Computed values

When Ga2NiFe [P4/mmm, tetragonal] is calculated with DFT (r2SCAN), the magnetic moment per atom is 0.0 μ_B/atom. We ran r2SCAN+U on CuSe2O5 [P21/c] and found that its energy above hull (E_hull) is 0.0 meV per atom and its density is 4.48 g/cm³. When IrAsP [P21/c, monoclinic] is calculated with r2SCAN + spin-orbit coupling (remark: The undoped crystal's own electrons and holes change the coefficient by 10 μV/K or more up to 10¹⁸ per cm³ at 900 K, and the second set's often at heavier doping and lower temperature too. Those values hang on the gap, and on giving electrons and holes the same relaxation time. r2SCAN usually makes a gap too narrow. HSE06 gives these bands a gap of 1.30 eV), the thermoelectric power of the undoped crystal at 600 K with density-of-states scattering is 552 μV/K and the thermoelectric power of the undoped crystal at 900 K with density-of-states scattering is 356 μV/K. When Co6TiGe6 [P6/mmm, hexagonal] is calculated with PET-OMat-S (machine-learned potential), the volume per atom is 13 Å^3/atom. When Mg3GeS4 [Cmmm, orthorhombic] is calculated with r2SCAN+rVV10, the density is 3.13 g/cm³, the decomposition energy (negative if stable) is 86 meV per atom and the cohesive energy of the solid is 4.01 eV atom⁻¹. We ran DFT (r2SCAN) on Eu2LiH4 [I4/mmm, tetragonal] and found that its Bader volume averaged over Li sites is 3.2 Å3, its Bader volume averaged over Eu sites is 21.9 Å3 and its Bader volume averaged over H sites is 10.2 Å3. We ran r2SCAN+rVV10 on SnGeTe3 [P-31m] (at 600 K) and found that its κ-weighted median phonon group velocity for transport along the most conductive direction is 1.1 km/s and its median relaxation time τ of the heat carriers in the direction of maximum thermal conductivity is 7.3 ps. When tetragonal yttrium dicarbide [I4/mmm, tetragonal] is calculated with DFT (PBEsol), the volume per atom is 13 Å^3/atom. In the lab, it shows a volume of 13.95 Å³/atom (diffraction).